First-principles data

Calculations on Cs3IO5 (P4/nmm, tetragonal) with r²SCANh yield a magnetization M of 0.00 Bohr magnetons per atom. With r²SCAN, we obtain for InMnY2C (P4/mmm, tetragonal) a magnetization M of 0.00 Bohr magnetons per atom. Calculations on InMoMg2O6 (R3, rhombohedral) ((0001) plane strained biaxially by +2%) with MS1 yield a magnetization M of 0.10 Bohr magnetons per atom. Calculations on Cs5As2Br2 (Cmce, orthorhombic) with r²SCAN+rVV10 yield a magnetization M of 0.00 Bohr magnetons per atom. With r²SCAN, we obtain for OsK4O5 (C2, monoclinic) a magnetization M of 0.00 Bohr magnetons per atom. Calculations on NiPtFe2N (P4/mmm, tetragonal) (at 10 GPa) with WC yield a magnetization M of 1.24 Bohr magnetons per atom. Calculations on SrCoF4 (I4/mcm) with r²SCAN+U yield a magnetization M of 0.00 Bohr magnetons per atom. With r²SCAN+rVV10, we obtain for Mn4CaRb2P4 (I4/mmm, tetragonal) a magnetization M of 0.00 Bohr magnetons per atom. Calculations on Mn6WTi5 (Cmmm, orthorhombic) with r²SCAN yield a magnetization M of 0.25 Bohr magnetons per atom. Calculations on ilmenite nickel titanium trioxide with PBE+U (remark: in its own antiferromagnetic order) yield a magnetization M of 0.00 Bohr magnetons per atom. When it is measured, the saturation moment per atom is 0.446 μB (in a saturating field, 1.5 K, pulsed-field magnetisation). Calculations on CuCl3 (C2/m, monoclinic) (uniaxial ε_[001] = -3.6%, ε⊥ = 0) with rVV10 yield a magnetization M of 0.00 Bohr magnetons per atom. With r²SCAN, we obtain for AgS2O6F2 (P21/c) a magnetization M of 0.09 Bohr magnetons per atom. With GGA-PBEsol, we obtain for Al3Si (Pm-3m) a magnetization M of 0.00 Bohr magnetons per atom. Calculations on Zn8Ni2Li3 (I-43m, cubic) with r²SCAN yield a magnetization M of 0.00 Bohr magnetons per atom. With r²SCAN+U, we obtain for GaFeMnO4 (Imma, orthorhombic) a magnetization M of 0.00 Bohr magnetons per atom. Experimentally, GaFeMnO4 (spinel, Fd-3m) has a saturation moment per atom of 0.119 μB (quenched). With r²SCAN, we obtain for ZnCo4Fe (Cmmm, orthorhombic) a magnetization M of 1.68 Bohr magnetons per atom.